Computed values

Within r2SCAN+U, NaSr₄CuNi₄Ga₂Te₄O₂₄ (P-1, #2) is found to have an average volume per atom of 13.4 Å^3/atom.

Within PET-OMat-S (machine-learned potential), LaRu₃B₂ (P6/mmm, #191) is found to have an average volume per atom of 13.7 Å^3/atom. In experiments on it, the volume is 13.63 Å³/atom (diffraction).

Within optPBE-vdW, In2Ga3As3Sb2 (R3m) (+0.75% uniaxial strain along [0001]) is found to have an average volume per atom of 29.2 Å^3/atom.

Within r2SCAN+rVV10, K₂TlNpBr₆ (P2₁/c, #14) is found to have an average volume per atom of 35.7 Å^3/atom.

In4AlAsSb4 (Imm2) was studied in PBEsol, where its average volume per atom equals 32.1 Å^3/atom.

CuTa₂S₆ (C2/m, #12) was studied in r2SCAN+rVV10, where its average volume per atom equals 19.4 Å^3/atom.

BaLa₂ZnS₅ (I4/mcm, #140) was studied in HSE06, where its average volume per atom equals 24.3 Å^3/atom. In experiments on BaLa2ZnS5 (I4/mcm), the volume is 24.20 Å³/atom (diffraction).

Within r²SCAN, Mo₂CrTaN₄ (P-3m1, #164) is found to have an average volume per atom of 9.7 Å^3/atom.

Within r²SCAN, Zr2Pt2In (P4/mbm) is found to have an average volume per atom of 19.5 Å^3/atom.

Within r2SCAN+D3(BJ), Mo₃VSe₇Te (Cm, #8) is found to have an average volume per atom of 20.8 Å^3/atom.

Within r²SCAN, MgZnC (P4/mmm, #123) (2/2 SL) is found to have an average volume per atom of 12.2 Å^3/atom.

Within r²SCAN, Ba₂CoZnO₂S₂ (P3m1, #156) (biaxially strained by +3.6% in the (0001) plane) is found to have an average volume per atom of 22.0 Å^3/atom.

Within r²SCAN, Sc₃NiCu₂ (Cmmm, #65) is found to have an average volume per atom of 16.5 Å^3/atom.

Ga₂PbTe (I-42d, #122) was studied in r2SCAN+rVV10, where its average volume per atom equals 30.9 Å^3/atom.

SrMg₃Zn₃ (P6₃/m, #176) was studied in r²SCAN, where its average volume per atom equals 22.1 Å^3/atom.

Within r2SCAN+rVV10, Rb₃PaU₂Te₆ (C2/m, #12) is found to have an average volume per atom of 37.9 Å^3/atom.

Na2InAlSe3S (P1) was studied in PET-OMAD-S (machine-learned potential), where its average volume per atom equals 26.8 Å^3/atom.

Within r²SCAN, YCuSeS (P3m1, #156) is found to have an average volume per atom of 21.8 Å^3/atom.

Within r²SCAN, D022 VNi₃ is found to have an average volume per atom of 10.8 Å^3/atom. When it is measured, the volume is 11.31 Å³/atom (diffraction).

Sc₃N (R3m, #160) was studied in r²SCAN, where its average volume per atom equals 18.0 Å^3/atom.

Within r²SCAN, Ba₂ScO₃F (I4mm, #107) is found to have an average volume per atom of 16.6 Å^3/atom.

FePtPdCu (F222, #22) was studied in HSE06, where its average volume per atom equals 13.8 Å^3/atom.

Within HSE06, L12 titanium trialuminide is found to have an average volume per atom of 15.5 Å^3/atom.

Within r²SCAN, Nd₂Mn₃Cu₉As₇ (P-6, #174) is found to have an average volume per atom of 16.0 Å^3/atom. Measurements on Nd2Mn3Cu9As7 (P-6) find a volume of 16.05 Å³/atom (173 K, diffraction).

Within r²SCAN, La₂Mg₃Ni₂Ga (Cm, #8) is found to have an average volume per atom of 21.1 Å^3/atom.

Within r²SCAN, Pd₉ZnBi₂ (P4/mmm, #123) is found to have an average volume per atom of 16.3 Å^3/atom.

Sr2MgH6 (P-3m1) was studied in PBEsol, where its average volume per atom equals 11.7 Å^3/atom.

Sr₂PdPtPb₆ (Amm2, #38) was studied in PET-OMAD-S (machine-learned potential), where its average volume per atom equals 28.7 Å^3/atom.

Within r²SCAN, Sc₂PBi (P6₃/mmc, #194) (biaxially strained by +0.5% in the (11-20) plane) is found to have an average volume per atom of 22.7 Å^3/atom.

In2O (Cccm) was studied in r²SCAN, where its average volume per atom equals 22.5 Å^3/atom.

Within r²SCAN, Sc2Mg5Al (Amm2) is found to have an average volume per atom of 21.6 Å^3/atom.

NaMgF₃ (sodium magnesium trifluoride) (Cmcm, #63) was studied in r²SCAN, where its average volume per atom equals 10.9 Å^3/atom. When NaMgF3 (Pnma) is measured, the volume is 11.16 Å³/atom (75 K, diffraction).